First-principles data

At the r2SCAN+rVV10 level, Fr2NaCmBr6 (space group Fm-3m) shows a vibrational entropy at 50 K of 1.91 k_B per atom, a vibrational entropy at 100 K of 3.51 k_B per atom, a vibrational entropy at 200 K of 5.42 k_B per atom, a vibrational entropy at 298 K of 6.59 k_B per atom, a vibrational entropy at 600 K of 8.66 k_B per atom and a vibrational entropy at 1000 K of 10.19 k_B per atom.
At the r2SCAN level, Sr4BiO7 (space group P21) shows a vibrational entropy at 50 K of 29 J/(mol K), a vibrational entropy at 100 K of 97 J/(mol K), a vibrational entropy at 200 K of 224 J/(mol K), a vibrational entropy at 298 K of 322 J/(mol K), a vibrational entropy at 600 K of 514 J/(mol K) and a vibrational entropy at 1000 K of 662 J/(mol K).
According to r2SCAN, beta-MgSO4 has a vibrational entropy at 50 K of 4.2 J/(mol K), a vibrational entropy at 100 K of 21.0 J/(mol K), a vibrational entropy at 200 K of 59.4 J/(mol K), a vibrational entropy at 298 K of 92.4 J/(mol K), a vibrational entropy at 600 K of 171.0 J/(mol K) and a vibrational entropy at 1000 K of 239.4 J/(mol K). Measurements on it find a standard entropy of 91.62 J/(mol K) (298.15 K, critical compilation of calorimetric data).
According to r2SCAN+U, LiGaV4O8 (space group I-4) has a vibrational entropy at 50 K of 6 J/(mol K), a vibrational entropy at 100 K of 34 J/(mol K), a vibrational entropy at 200 K of 122 J/(mol K), a vibrational entropy at 298 K of 210 J/(mol K), a vibrational entropy at 600 K of 414 J/(mol K) and a vibrational entropy at 1000 K of 584 J/(mol K).
At the r2SCAN level, PtAg3 (space group Pm-3m) shows a vibrational entropy at 50 K of 23.6 J/(mol K), a vibrational entropy at 100 K of 68.0 J/(mol K), a vibrational entropy at 200 K of 128.8 J/(mol K), a vibrational entropy at 298 K of 166.8 J/(mol K), a vibrational entropy at 600 K of 235.6 J/(mol K) and a vibrational entropy at 1000 K of 286.4 J/(mol K).
According to r2SCAN, CuAu2PS4 (space group P1) has a vibrational entropy at 50 K of 50.4 J/(mol K), a vibrational entropy at 100 K of 111.2 J/(mol K), a vibrational entropy at 200 K of 204.8 J/(mol K), a vibrational entropy at 298 K of 272.8 J/(mol K), a vibrational entropy at 600 K of 403.2 J/(mol K) and a vibrational entropy at 1000 K of 503.2 J/(mol K).
According to r2SCAN+U, ZnCoP2O7 (space group P2_1/c) has a vibrational entropy at 50 K of 10 J/(mol K), a vibrational entropy at 100 K of 44 J/(mol K), a vibrational entropy at 200 K of 118 J/(mol K), a vibrational entropy at 298 K of 183 J/(mol K), a vibrational entropy at 600 K of 330 J/(mol K) and a vibrational entropy at 1000 K of 458 J/(mol K).
According to r2SCAN, RbTlMgF4 (space group I4mm) has a vibrational entropy at 50 K of 33.6 J/(mol K), a vibrational entropy at 100 K of 84.0 J/(mol K), a vibrational entropy at 200 K of 167.3 J/(mol K), a vibrational entropy at 298 K of 226.8 J/(mol K), a vibrational entropy at 600 K of 342.3 J/(mol K) and a vibrational entropy at 1000 K of 429.8 J/(mol K).
According to r2SCAN+rVV10, Cd2Sn2Sb3P (space group C2) has a vibrational entropy at 50 K of 65.6 J/(mol K), a vibrational entropy at 100 K of 146.4 J/(mol K), a vibrational entropy at 200 K of 260.8 J/(mol K), a vibrational entropy at 298 K of 335.2 J/(mol K), a vibrational entropy at 600 K of 471.2 J/(mol K) and a vibrational entropy at 1000 K of 572.0 J/(mol K).
At the r2SCAN+U level, CoCrF6 (space group P-1) shows a vibrational entropy at 50 K of 8.0 J/(mol K), a vibrational entropy at 100 K of 36.8 J/(mol K), a vibrational entropy at 200 K of 106.4 J/(mol K), a vibrational entropy at 298 K of 165.6 J/(mol K), a vibrational entropy at 600 K of 289.6 J/(mol K) and a vibrational entropy at 1000 K of 388.0 J/(mol K).
According to r2SCAN+U, Sr2ScMoO6 (space group P21/c) has a vibrational entropy at 50 K of 15 J/(mol K), a vibrational entropy at 100 K of 58 J/(mol K), a vibrational entropy at 200 K of 148 J/(mol K), a vibrational entropy at 298 K of 221 J/(mol K), a vibrational entropy at 600 K of 375 J/(mol K) and a vibrational entropy at 1000 K of 498 J/(mol K).
According to r2SCAN+U, Cs2KCoF6 (space group Immm) has a vibrational entropy at 50 K of 49 J/(mol K), a vibrational entropy at 100 K of 128 J/(mol K), a vibrational entropy at 200 K of 251 J/(mol K), a vibrational entropy at 298 K of 337 J/(mol K), a vibrational entropy at 600 K of 502 J/(mol K) and a vibrational entropy at 1000 K of 627 J/(mol K).
At the r2SCAN level, CaZn3O4 (space group Cm) shows a vibrational entropy at 50 K of 15.2 J/(mol K), a vibrational entropy at 100 K of 50.4 J/(mol K), a vibrational entropy at 200 K of 121.6 J/(mol K), a vibrational entropy at 298 K of 180.0 J/(mol K), a vibrational entropy at 600 K of 304.0 J/(mol K) and a vibrational entropy at 1000 K of 402.4 J/(mol K).
According to r2SCAN, GdPdP (space group P6_3/mmc) has a vibrational entropy at 50 K of 14.1 J/(mol K), a vibrational entropy at 100 K of 41.7 J/(mol K), a vibrational entropy at 200 K of 82.8 J/(mol K), a vibrational entropy at 298 K of 110.1 J/(mol K), a vibrational entropy at 600 K of 160.8 J/(mol K) and a vibrational entropy at 1000 K of 198.6 J/(mol K).
According to r2SCAN+U, GdCrTeO6 (space group P-31c) has a vibrational entropy at 50 K of 9.9 J/(mol K), a vibrational entropy at 100 K of 38.7 J/(mol K), a vibrational entropy at 200 K of 101.7 J/(mol K), a vibrational entropy at 298 K of 159.3 J/(mol K), a vibrational entropy at 600 K of 290.7 J/(mol K) and a vibrational entropy at 1000 K of 399.6 J/(mol K).
According to r2SCAN, MgP2 (space group Pna2_1) has a vibrational entropy at 50 K of 5.1 J/(mol K), a vibrational entropy at 100 K of 18.9 J/(mol K), a vibrational entropy at 200 K of 48.0 J/(mol K), a vibrational entropy at 298 K of 71.4 J/(mol K), a vibrational entropy at 600 K of 119.4 J/(mol K) and a vibrational entropy at 1000 K of 156.6 J/(mol K).
According to r2SCAN+rVV10, In2Te2S (space group Imm2) has a vibrational entropy at 50 K of 45.0 J/(mol K), a vibrational entropy at 100 K of 98.0 J/(mol K), a vibrational entropy at 200 K of 170.0 J/(mol K), a vibrational entropy at 298 K of 216.5 J/(mol K), a vibrational entropy at 600 K of 302.0 J/(mol K) and a vibrational entropy at 1000 K of 365.0 J/(mol K).
At the r2SCAN level, CuZrNS (space group R-3m) shows a vibrational entropy at 50 K of 9.2 J/(mol K), a vibrational entropy at 100 K of 31.2 J/(mol K), a vibrational entropy at 200 K of 72.0 J/(mol K), a vibrational entropy at 298 K of 103.2 J/(mol K), a vibrational entropy at 600 K of 166.4 J/(mol K) and a vibrational entropy at 1000 K of 216.0 J/(mol K).
At the r2SCAN level, BaLa2IrO6(O2) (space group P2/m) shows a vibrational entropy at 50 K of 26 J/(mol K), a vibrational entropy at 100 K of 83 J/(mol K), a vibrational entropy at 200 K of 194 J/(mol K), a vibrational entropy at 298 K of 283 J/(mol K), a vibrational entropy at 600 K of 468 J/(mol K) and a vibrational entropy at 1000 K of 614 J/(mol K).
According to r2SCAN, TiRhAs (space group F-43m) has a vibrational entropy at 50 K of 4.8 J/(mol K), a vibrational entropy at 100 K of 21.9 J/(mol K), a vibrational entropy at 200 K of 57.9 J/(mol K), a vibrational entropy at 298 K of 84.3 J/(mol K), a vibrational entropy at 600 K of 134.1 J/(mol K) and a vibrational entropy at 1000 K of 171.9 J/(mol K).
According to r2SCAN+rVV10, AgZnGaTe3 (space group Cm) has a vibrational entropy at 50 K of 51.6 J/(mol K), a vibrational entropy at 100 K of 115.2 J/(mol K), a vibrational entropy at 200 K of 204.6 J/(mol K), a vibrational entropy at 298 K of 261.0 J/(mol K), a vibrational entropy at 600 K of 363.6 J/(mol K) and a vibrational entropy at 1000 K of 439.8 J/(mol K).
According to r2SCAN+rVV10, GaSiTe3 (space group P-31m) has a vibrational entropy at 50 K of 36.0 J/(mol K), a vibrational entropy at 100 K of 87.5 J/(mol K), a vibrational entropy at 200 K of 157.5 J/(mol K), a vibrational entropy at 298 K of 203.0 J/(mol K), a vibrational entropy at 600 K of 287.0 J/(mol K) and a vibrational entropy at 1000 K of 350.5 J/(mol K).
At the r2SCAN+rVV10 level, chalcopyrite ZnGeSb2 shows a vibrational entropy at 50 K of 24.0 J/(mol K), a vibrational entropy at 100 K of 60.8 J/(mol K), a vibrational entropy at 200 K of 116.8 J/(mol K), a vibrational entropy at 298 K of 153.6 J/(mol K), a vibrational entropy at 600 K of 221.6 J/(mol K) and a vibrational entropy at 1000 K of 272.4 J/(mol K).
According to r2SCAN, AgTeO3 (space group P2_1/m) has a vibrational entropy at 50 K of 22.5 J/(mol K), a vibrational entropy at 100 K of 50.5 J/(mol K), a vibrational entropy at 200 K of 97.5 J/(mol K), a vibrational entropy at 298 K of 134.5 J/(mol K), a vibrational entropy at 600 K of 211.0 J/(mol K) and a vibrational entropy at 1000 K of 272.5 J/(mol K).
At the r2SCAN level, K4BaSi3O9 (space group Ama2) shows a vibrational entropy at 50 K of 44 J/(mol K), a vibrational entropy at 100 K of 136 J/(mol K), a vibrational entropy at 200 K of 291 J/(mol K), a vibrational entropy at 298 K of 408 J/(mol K), a vibrational entropy at 600 K of 654 J/(mol K) and a vibrational entropy at 1000 K of 857 J/(mol K).
At the r2SCAN level, FeAu (space group P4/mmm) shows a vibrational entropy at 50 K of 11.0 J/(mol K), a vibrational entropy at 100 K of 31.0 J/(mol K), a vibrational entropy at 200 K of 60.2 J/(mol K), a vibrational entropy at 298 K of 79.0 J/(mol K), a vibrational entropy at 600 K of 113.2 J/(mol K) and a vibrational entropy at 1000 K of 138.6 J/(mol K).
At the r2SCAN level, SrGa4O7 (space group C2/c) shows a vibrational entropy at 50 K of 19 J/(mol K), a vibrational entropy at 100 K of 70 J/(mol K), a vibrational entropy at 200 K of 168 J/(mol K), a vibrational entropy at 298 K of 250 J/(mol K), a vibrational entropy at 600 K of 427 J/(mol K) and a vibrational entropy at 1000 K of 571 J/(mol K).
At the r2SCAN level, YZnF5 (space group C2/c) shows a vibrational entropy at 50 K of 16.1 J/(mol K), a vibrational entropy at 100 K of 55.3 J/(mol K), a vibrational entropy at 200 K of 130.2 J/(mol K), a vibrational entropy at 298 K of 186.9 J/(mol K), a vibrational entropy at 600 K of 299.6 J/(mol K) and a vibrational entropy at 1000 K of 386.4 J/(mol K).
At the r2SCAN+rVV10 level, MgHg3Te4 (space group I-42m) shows a vibrational entropy at 50 K of 109.6 J/(mol K), a vibrational entropy at 100 K of 204.8 J/(mol K), a vibrational entropy at 200 K of 326.4 J/(mol K), a vibrational entropy at 298 K of 402.4 J/(mol K), a vibrational entropy at 600 K of 540.0 J/(mol K) and a vibrational entropy at 1000 K of 641.6 J/(mol K).
At the r2SCAN level, SrSn(PO4)2 (space group C2/c) shows a vibrational entropy at 50 K of 14 J/(mol K), a vibrational entropy at 100 K of 55 J/(mol K), a vibrational entropy at 200 K of 138 J/(mol K), a vibrational entropy at 298 K of 209 J/(mol K), a vibrational entropy at 600 K of 370 J/(mol K) and a vibrational entropy at 1000 K of 509 J/(mol K).
At the r2SCAN+U+rVV10 level, CsNiI3 (space group P6_3/mmc) shows a vibrational entropy at 50 K of 63.0 J/(mol K), a vibrational entropy at 100 K of 130.5 J/(mol K), a vibrational entropy at 200 K of 211.0 J/(mol K), a vibrational entropy at 298 K of 259.5 J/(mol K), a vibrational entropy at 600 K of 346.0 J/(mol K) and a vibrational entropy at 1000 K of 409.5 J/(mol K).
At the r2SCAN level, LiSiB6 (space group Cmce) shows a vibrational entropy at 50 K of 0.8 J/(mol K), a vibrational entropy at 100 K of 7.2 J/(mol K), a vibrational entropy at 200 K of 32.8 J/(mol K), a vibrational entropy at 298 K of 65.6 J/(mol K), a vibrational entropy at 600 K of 162.4 J/(mol K) and a vibrational entropy at 1000 K of 252.0 J/(mol K).